Computed values

When SrCaSe2S2 (F222) is calculated with HSE06+D3, the calculated band gap is 1.64 eV.
When RbBr3 (Pnnm) is calculated with DFT (r2SCAN), the calculated Kane energy of the transition across the least direct gap is 0.00 eV.
When MoTiNb (I4mm) is calculated with DFT (r2SCAN) (remark: doubtful: the cell is unstable against strain in DFT), the elastic constant C11 is 264.3 GPa, the elastic constant C12 is 111.8 GPa, the elastic constant C13 is 119.1 GPa, the elastic constant C33 is 245.3 GPa and the elastic constant C44 is -68.51 GPa.
When Cs2CoPdF6 (P4/mmm) is calculated with r2SCAN+U, the density is 5.69 g/cm³ and the energy above competing phases is 16 meV/atom.
When Cd2SrAs2 (P-3m1) is calculated with DFT-PBEsol, the lowest optical phonon at the zone centre (negative if imaginary) is 61.60 cm⁻¹, the mean lattice thermal conductivity at 300 K is 2.830 W/(m K), the lattice thermal conductivity across the c axis at 300 K is 3.122 W/(m K), the lattice thermal conductivity along the c axis at 300 K is 2.246 W/(m K) and the mean lattice thermal conductivity at 300 K with a single isotope of each element is 2.850 W/(m K).
We ran DFT (LDA) on the (100) surface of Ga3As2P (I-4m2) (6.0 Å film) (remark: doubtful: it includes the strain energy of another functional's geometry) and found that its surface energy is 0.90 J/m².
When Ru2SrO6 (C2/m) is calculated with DFT (r2SCAN), the density is 5.04 g/cm³, the energy above competing phases is 109 meV/atom and the cohesive energy is 5.05 eV/atom.
When SnCu3 (P6_3/mmc) is calculated with vdW-DF-cx, the calculated band gap is 0.00 eV. Measurements on SnCu3 (Cmcm) find a band gap of 0 eV (metallic, no gap).
We ran DFT (r2SCAN) on fluorite-type CoSi2 (Fm-3m) and found that its lowest optical phonon at the zone centre (negative if imaginary) is 339.2 cm⁻¹, its electron-phonon coupling constant λ is 0.386 and its electrons' mean free path at 300 K is 11.11 nm.
When a sheet of Al2SeS (R3m) (1 layer) is calculated with PBE+D3(BJ), the cleavage energy is 0.28 J/m².
When TaMgBO5 (C2/c) is calculated with DFT-PBE, the formation energy is -2.62 eV per atom.
We ran DFT-PBEsol on cubic Li2S (under +3% shear between [110] and [001]) and found that its shear modulus (Hill average) is 33.54 GPa, its Young's modulus (Hill average) is 79.48 GPa, its energy relative to the unstrained cell is 1.446 meV/atom, its shear stress is 1.024 GPa and its Poisson's ratio (Hill average) is 0.185.